Computed values

Q: What does r2SCAN give for trigonal V2WN3 (space group #143) (+1% biaxial strain in the (0001) plane)?
A: The V/N is 10.0 A^3/atom.

Task: estimate the r2SCAN result for tetragonal LaRh2Si2N (space group #139).
Answer: V/N 15.9 A^3/atom

Q: What does r2SCAN+U give for triclinic Zn4Fe4Rh3TiO16 (space group #2)?
A: The V/N is 10.9 A^3/atom.

Q: What does r2SCAN give for monoclinic Ba8Bi3SbSe2 (space group #5)?
A: The V/N is 40.8 A^3/atom.

Task: estimate the r2SCAN+U+rVV10 result for rhombohedral ScF3 (space group #167).
Answer: V/N 14.2 A^3/atom
In experiments on ScF3 (Pm-3m), the volume is 16.15 Å³/atom (300 K, diffraction).

Task: estimate the vdW-DF2 result for orthorhombic MnCoNi4 (space group #25).
Answer: V/N 12.1 A^3/atom

Q: What does r2SCAN give for tetragonal ordered RhPdSb0.5As0.5 (space group #99) (+2% uniaxial strain along [110])?
A: The V/N is 16.7 A^3/atom.

Task: estimate the PET-OMAD-S+D3(BJ) (machine-learned potential) result for C6H6INO (space group P21) (at 1 GPa).
Answer: V/N 9.8 A^3/atom

Task: estimate the PET-OMAD-S+D3(BJ) (machine-learned potential) result for orthorhombic As2S3 (space group #62).
Answer: V/N 19.1 A^3/atom
In experiments on As2S3 (P21/c), the volume is 23.14 Å³/atom (diffraction).

Q: What does r2SCAN+U give for cubic perovskite KNiF3?
A: The V/N is 12.9 A^3/atom.

Task: estimate the r2SCAN result for Sr2AlNbO6 (space group Fm-3m) (+1.2% uniaxial strain along [111]).
Answer: V/N 11.9 A^3/atom

Task: estimate the r2SCAN result for orthorhombic PrIr4Ga (space group #51).
Answer: V/N 17.5 A^3/atom

Q: What does r2SCAN give for monoclinic Li4CuNpO6 (space group #5)?
A: The V/N is 9.7 A^3/atom.

Task: estimate the HSEsol result for La4Ti3O12 (space group R-3).
Answer: V/N 11.9 A^3/atom
Measurements on La4Ti3O12 (R-3) find a volume of 12.33 Å³/atom (diffraction).

Task: estimate the r2SCAN result for kesterite Cu2ZnGeS4.
Answer: V/N 18.5 A^3/atom

Q: What does PBE+D3 give for inverse spinel NiFe2O4 (space group #74) (remark: D3 may have made this false)?
A: The V/N is 10.2 A^3/atom.